## CuSn2 in Pnma
r2SCAN meta-GGA results
ΔHf: 0.12 eV atom⁻¹

## HgNb2Te4 in P3m1
r2SCAN+rVV10 results
remark: the magnetic order is undecided
maximum on-site magnetic moment: 0.63 μB
saturation magnetic polarisation Js: 0.00 T
abs(P(EF)): 0.00 %
energy gain of the FM state over the most stable alternative spin configuration: -1 meV per magnetic atom

## Ga8BiAs7 in F-43m
r2SCAN meta-GGA results
LTC in the direction of easiest heat flow at 300 K from the phonon Boltzmann equation at the r2SCAN level: 18.58 W m⁻¹ K⁻¹

## C15 LaRh2 in Fd-3m
r2SCAN meta-GGA results
cell volume per atom: 18.7 Å³/atom
measured: volume = 18.49 Å³/atom (diffraction)

## CoF2 (100) (P4_2/mnm)/CaMg2Bi2 (0001) (P-3m1) heterojunction
r2SCAN+rVV10 with HSE06 band edges results
ΔEv (film relative to the substrate): -3.63 eV
ΔEc (film relative to the substrate): 0.768 eV

## LaPtBi2 in P4/nmm
r2SCAN+rVV10 results
hyperbolic window width: 0.00 eV
average imaginary part of the interband relative permittivity (800–2500 nm): 38

## AlYSn2 in I4/mmm
HISS results
minimum optical phonon frequency ω_min at the Γ point (imaginary modes negative): 56.75 cm⁻¹

## GaN/amorphous Y0.6Zn0.4O1.3 interface
r2SCAN with hybrid band edges results
remark: a learned potential made the glass
ΔEv (semiconductor relative to the insulator): 1.215 eV

## cuprous nitride in Pm-3m
PBE+D3 results
remark: the highest polar mode's
TO phonon wavenumber at the Brillouin zone centre: 668 cm⁻¹

## Heusler Co2TaGa(111)
r2SCAN+rVV10 results
surface energy γ: 3.17 J/m2

## FeMoF5 in C2/c
r2SCAN+U shifted to the HSE06 gap results
RI at 589 nm (4° from the c axis): 1.55
refractive index at 589 nm for light polarized almost perpendicular to the bc plane: 1.58
refractive index along the b axis at 589 nm: 1.59

## high tridymite (silicon dioxide)
BEEF-vdW results
remark: doubtful
hole eff. mass (directional harmonic avg.): 1.536 m0

## Hg2O(NO3) in P2_1/c
r2SCAN+rVV10 results
E_above_hull: 0.0 meV per atom
cohesive energy Ec: 2.95 eV atom⁻¹
mass density: 7.75 g cm⁻³
SOC-corrected formation energy: -0.423 eV atom⁻¹

## Li3SbS3Te in R3m
HSE06 hybrid DFT results
remark: doubtful: it includes the strain energy of another functional's geometry
ΔHf: -0.82 eV atom⁻¹

## LaNbSi3 in P63/mmc
r2SCAN meta-GGA results
ε1 at 633 nm: 11
absorptive part ε2 of the complex permittivity for 633 nm light: 22

## NbW2Mo3 in Imma
r2SCAN meta-GGA results
mean Bader atomic volume of niobium: 14.3 Å³
mean Bader atomic volume of tungsten: 17.1 Å³
mean Bader atomic volume of molybdenum: 15.9 Å³

## Fr2Rb5O2Br3 in I4/mmm
r2SCAN+rVV10 results
mean Bader atomic volume of francium: 47.0 Å³
mean Bader atomic volume of rubidium: 28.1 Å³
mean Bader atomic volume of oxygen: 19.6 Å³
mean Bader atomic volume of bromine: 47.7 Å³

## LaYNiCu in Amm2
r2SCAN meta-GGA results
mean Bader atomic volume of lanthanum: 24.4 Å³
mean Bader atomic volume of yttrium: 18.1 Å³
mean Bader atomic volume of nickel: 23.4 Å³
mean Bader atomic volume of copper: 23.5 Å³

## KRbNaBiF6 in F-43m
HSE06 hybrid DFT results
theoretical Eg (direct): 6.367 eV

## BaLaTe2 in P63/mmc, neutral Ba vacancy, 32-atom cell
r2SCAN meta-GGA results
average outward relaxation of the first-neighbor shell around the defect: 0.021 Å
max. displacement of host atoms: 0.026 Å

## Ba3SrY2Sb2O12 in R3
r2SCAN meta-GGA results
electron density-of-states effective mass: 0.44 m0
Nc at 300 K: 7.4e+18 cm⁻³
CB1–CB2 separation: 0.89 eV
effective mass of holes: 2.6 m0
valence band DOS mass: 9.7 m0
300 K effective density of valence-band states NV: 7.6e+20 cm⁻³

## Ni3Zn in C2/m
r2SCAN meta-GGA results
hyperbolic window width: 0.00 eV
average imaginary part of the interband relative permittivity (800–2500 nm): 37

## Hg2Cd3Se4Te in Imm2
r2SCAN meta-GGA results
cell volume per atom: 30.4 Å³/atom

## SrThP2S8 in P4_2/mbc, at 300 K
r2SCAN+rVV10 results
frequency below which phonons contribute 50% of κL in 100 nm grains: 34 cm⁻¹
frequency below which phonons contribute 90% of κL in 100 nm grains: 89 cm⁻¹